Task: estimate the DFT-PBEsol result for hafnium tantalum nitride (HfTaN₂) (P6̄m2, #187).
Answer: ρλ figure of merit for c-axis transport 7.914 10⁻¹⁶ Ω m²

Q: What does the Hubbard-I limit (on PBEsol, with multiplets scaled to measurement) give for Yb3O4Br (Cmcm)?
A: The CT energy (filled bands → 4f) is 4.2 eV and the Hubbard-I lanthanide valency is 3.

Q: What does MACE-MPA-0 (machine-learned potential) give for the (111) surface of RhAl₃ intermetallic (Pm3̄m, #221) (8.9 Å film)?
A: The surface energy is 0.8 J m⁻².

Q: What does DFT-PBE give for full-Heusler MgPd₂Sb?
A: The shear modulus G is 29 GPa and the tensile modulus is 79 GPa.

Q: What does hybrid DFT (HSE06) give for thallium bismuth telluride (R3̄m, #166)?
A: The atomic volume is 36 Å3/atom.

Task: estimate the r2SCAN+rVV10 result for TbScCl6 (P42nm) (remark: 4f levels left out).
Answer: theoretical bandgap energy 4.0 eV

Q: What does DFT-PBEsol give for NaAg₂ intermetallic (Fd3̄m, #227) (+0.5% biaxial strain in the (001) plane)?
A: The ρλ figure of merit for c-axis transport is 13.75 10⁻¹⁶ Ω m², the strain-induced change in total energy is 0.265 meV atom⁻¹ and the half-trace of the in-plane stress tensor (compression negative) is 0.410 GPa.

Task: estimate the DFT-PBE result for sodium indium selenide (NaInSe₂) (R3̄m, #166).
Answer: atomic volume 25 Å3/atom
In the lab, NaInSe2 (R-3m) shows a volume of 23.79 Å³/atom (diffraction).

Task: estimate the DFT (r2SCAN) result for pentavanadium octasulfide (C2/m, #12).
Answer: atomic volume 17 Å3/atom

Q: What does PBEsol+DMFT at 600 K give for CrSeCl (P3m1, #156) (double counting: following, kelvin: 600)?
A: The share of the density of states projected onto magnetic ions at the poorer gap edge in dynamical mean-field theory (0 if there is no gap or a wide band sets it) is 56 % and the average long-lived magnetic moment of the Cr atoms from DMFT is 3.2 μ_B.

Task: estimate the PBEsol+DMFT at 600 K result for potassium nickel palladium fluoride (K₂NiPdF₆) (P4/m, #83) (double counting: following, kelvin: 600).
Answer: share of the density of states projected onto magnetic ions at the poorer gap edge in dynamical mean-field theory (0 if there is no gap or a wide band sets it) 53 %

Task: estimate the PET-OMAD-S (machine-learned potential) result for layered LiRhO₂ (remark: without LO-TO splitting).
Answer: maximum zone-center phonon frequency (no LO-TO splitting) 503 1/cm

Task: estimate the DFT (r2SCAN) result for iron titanium sulfide (Fe₂TiS₄) (C2/m, #12).
Answer: atomic volume 17 Å3/atom

Task: estimate the DFT (r2SCAN) result for hexagonal lanthanum oxide (P3̄m1, #164).
Answer: Wigner coherence term as a fraction of the total lattice thermal conductivity at 300 K (r2SCAN, Boltzmann transport) 7 %, κL anisotropy (max/min) at 300 K from the r²SCAN phonon BTE 1.03, smallest principal value of the lattice thermal conductivity tensor at 300 K from the Boltzmann transport equation with r²SCAN 3.99 W m⁻¹ K⁻¹, mean ratio of phonon line width to phonon frequency at 300 K (DFT-BTE, r2SCAN) 3.8 %, lattice thermal conductivity along the most conductive direction at 300 K (BTE, r2SCAN) 4.11 W m⁻¹ K⁻¹ and cutoff MFP giving half of the total lattice thermal conductivity at 300 K by the BTE with the r2SCAN meta-GGA 11.4 nm

Task: estimate the DFT (r2SCAN) result for Na3AgBi2O6 (C2).
Answer: E_compound − E_competing phases 24 meV atom⁻¹

Task: estimate the DFT-PBE result for EuAuCl (Pnma).
Answer: formation energy per atom -1.4 eV per atom

Task: estimate the hybrid DFT (HSE06) result for NaAs₄O₆Br (P6/mmm, #191).
Answer: theoretical bandgap energy 4.3 eV

Q: What does PET-OMAD-S (machine-learned potential) give for HfSiC₂ (P3m1, #156)?
A: The softest optical mode frequency at q = 0 (negative if unstable) is 144.2 1/cm.

Q: What does DFT (r2SCAN) give for KNi4As3 (P4/mmm)?
A: The theoretical density is 5.94 g/cm^3, the E_compound − E_competing phases is 22 meV atom⁻¹, the E_coh is 3.87 eV per atom and the density of states at the Fermi level is 0.62 per eV per atom.

Q: What does DFT (r2SCAN) give for calcium gold bismuth arsenide (Ca₃Au₃BiAs₂) (P6̄2m, #189)?
A: The formation energy per atom is -0.9 eV per atom.

Q: What does SevenNet-0 (machine-learned potential) give for indium gallium aluminum oxide (InGaAl₂O₆) (Cm, #8) (-2% biaxial strain in the (010) plane)?
A: The atomic volume is 11 Å3/atom.

Q: What does DFT-PBE give for FeCo₃ intermetallic (Pm3̄m, #221)?
A: The theoretical density is 8.68 g/cm^3, the E_compound − E_competing phases is 45 meV atom⁻¹, the E_coh is 4.98 eV per atom and the density of states at the Fermi level is 0.97 per eV per atom.

Task: estimate the r2SCAN+rVV10 result for rubidium lanthanum oxide (RbLaO₂) (R3̄m, #166).
Answer: formation energy per atom -2.9 eV per atom

Q: What does DFT (r2SCAN) give for K₅AuO₂I₂ (Pbam, #55)?
A: The atomic volume is 28 Å3/atom.
Experimentally, it has a volume of 27.84 Å³/atom (diffraction).